First-principles data

Mo3S7I4 in R3 by HSE06 -> computed least direct gap 2.36 eV
CsGaI4 in Pnma by HSEsol -> computed band gap 3.30 eV
Y2ScMg2Ga in P4/mmm by r²SCAN -> computed band gap 0.00 eV
GaAl3N4 in P3m1 by PBEsol -> hole mass (harmonic mean over directions) 0.709 m_e
YGaAl in P-6m2 by r²SCAN -> resistivity at 300 K of a square wire 8 nm wide in r2SCAN 32.2 μΩ cm
CaCo2Ga3 in Cmcm by r²SCAN -> computed band gap 0.00 eV
ThAu in Cmcm, Zr substituting for Th, 1 in 12 by PET-OMat-S (machine-learned potential) -> substitution energy 0.50 eV
Os3RhSi4 in R3 by r²SCAN -> volume 13.4 Å³/atom
2H-CuInO2 by r²SCAN -> lattice constant a 3.312 Å, lattice constant c 11.59 Å, density 6.348 g/cm³, mean distance to the nearest neighbour 1.923 Å
MgZrS2 in P63/mmc by r²SCAN (remark: the crystal is unstable) -> energy to give off solid S 2.93 eV per S atom
SrVO3F in Pnma by HSE06 -> computed least direct gap 4.44 eV
CsYMgCl6 in P312 by r²SCAN -> density 2.49 g/cm³, energy above competing phases 16 meV/atom, cohesive energy 4.02 eV/atom
TiCo2Si2 in I4/mmm by r²SCAN -> formation energy -0.54 eV/atom
Co2P in Fm-3m by PBEsol -> resistivity at 300 K 4.8 μΩ cm
cubic Na3SbSe4 in I-43m, +1.5% biaxial strain in the (001) plane, other dimensions held by rSCAN -> computed band gap 1.43 eV
SrAcTl2 in Fm-3m by anisotropic Eliashberg theory in PBEsol -> superconducting temperature by anisotropic Eliashberg theory 2.2 K
rock-salt MgO, ε_biax = -3.6% in the (111) plane by PBE -> computed band gap 4.63 eV [experimental value: unstrained MgO (Fm-3m): band gap = 7.8 eV]
PdPoF4 in C2 by r2SCAN+rVV10 -> magnetic moment 0.00 μB/atom
HfTiSi4 in F222 by PBE -> volume 15.3 Å³/atom
BiTeI in Pnma by r2SCAN+rVV10 -> computed band gap 1.39 eV [experimental value: BiTeI (P3m1): band gap = 0.38 eV]
HI in Cmc21 by r2SCAN+D4 -> density 3.64 g/cm³ [experimental value: HI (phase not stated): density = 3.58 g/cm³ (corrected to 0 K)]
RbTlBr3 in C2 by r2SCAN+rVV10 -> computed least direct gap 2.21 eV
spinel Y2CdSe4 in Fd-3m by DD-r2SCANH with spin-orbit coupling -> computed band gap 1.77 eV
CrRu3Si3Te in R3, spin-unpolarized by r²SCAN -> formation energy -0.18 eV/atom
ScAuSi in P-6m2 by r²SCAN -> density 8.46 g/cm³, cohesive energy 4.84 eV/atom, states at Fermi level 0.12 per eV per atom
rutile GeO2 in P42/mnm, +4.5% biaxial strain in the (100) plane by PBEsol on HSE06 bands + SOC -> electron mobility at 300 K (mean over directions) 506.3 cm²/(V s), electron mobility at 300 K (in the strained plane, on average) 553.0 cm²/(V s), electron mobility at 300 K (normal to the strained plane) 412.9 cm²/(V s)
OsB in P-6m2 by HSE06 -> magnetic moment 0.00 μB/atom
Ca3PtI4 in P-3m1 by HSE06 -> computed least direct gap 2.32 eV
KF in Fm-3m, 3 GPa by PET-OMAD-S (machine-learned potential) -> volume 17.3 Å³/atom [experimental value: KF (Fm-3m) at ambient pressure: volume = 19.11 Å³/atom (diffraction)]
CaCuAs in P63/mmc, temperature: 300 by Boltzmann equation in PET-MAD, on a structure that the potential relaxed and DFT didn't -> mean lattice thermal conductivity at 300 K by the Boltzmann equation in a learned potential 5.50 W/(m K), lattice thermal conductivity in its best direction at 300 K by the Boltzmann equation in a learned potential 6.45 W/(m K), lattice thermal conductivity in its worst direction at 300 K by the Boltzmann equation in a learned potential 3.61 W/(m K), ratio of the best direction's lattice thermal conductivity to the worst's at 300 K by the Boltzmann equation in a learned potential 1.78, mean lattice thermal conductivity with one isotope of each element at 300 K by the Boltzmann equation in a learned potential 5.60 W/(m K), mean width of the phonons, as a share of their frequency, at 300 K by the Boltzmann equation in a learned potential 1.2 %
U2BC in P21/m by r²SCAN (remark: the magnetic order is undecided) -> largest atomic moment 1.16 μB, magnetisation 0.00 T, size of the spin polarisation at Fermi level 0.0 %, lead of parallel spins over the best other order -1 meV per magnetic atom
BaHfF6 in R-3 by r²SCAN -> density 6.02 g/cm³, energy above competing phases 29 meV/atom, cohesive energy 5.87 eV/atom